Task: estimate the HSE06 result for BaCeCo2O6 in P4/mmm (at 6 GPa).
Answer: largest spin moment on one atom 0.005 μB

Q: What does r2SCAN give for TlFe$_3$Te$_3$ in P2$_1$/m, monoclinic?
A: The density is 7.35 g/cm³.

Task: estimate the optPBE-vdW result for substitutional Li on the Mg site (Li$_{Mg}$) in ordered Mg$_{0.25}$Cd$_{0.75}$S$_{0.25}$Se$_{0.75}$ in Cm, monoclinic (1 out of 4).
Answer: theoretical widest gap near the Fermi level 1.118 eV and theoretical gap between filled and empty levels 0.000 eV

Task: estimate the PBEsol result for LaCrAsO in P4/nmm, tetragonal.
Answer: resistivity at 300 K (a) 61 μΩ cm and resistivity at 300 K (c) 2900 μΩ cm
Experiment gives LaCrAsO (P4/nmm) a resistivity of 3800 μΩ cm (polycrystal, 300 K, four-probe).

Task: estimate the r2SCAN result for the Mössbauer signal from 151Eu nuclei in Sr$_2$EuNbO$_6$ in P2$_1$/c, monoclinic.
Answer: isomer shift against EuF3 (Eu) 2.8 mm/s

Q: What does r2SCAN give for Rb$_2$LaReN$_4$ in I$\bar{4}$, tetragonal?
A: The mean electron mass is 0.72 electron masses.

Q: What does r2SCAN give for YMg$_4$Ag$_2$ in Cmmm, orthorhombic?
A: The electrons per atom (filled shells, Y 4d) is 2.2, the band centre from the Fermi level (filled shells, Y 4d) is -1.62 eV, the electrons per atom (filled shells, Ag 4d) is 9.8 and the band centre from the Fermi level (filled shells, Ag 4d) is -5.31 eV.

Task: estimate the r2SCAN result for Ta$_2$SiC in P6$_3$/mmc, hexagonal (without spin polarization).
Answer: volume 13.7 Å³ per atom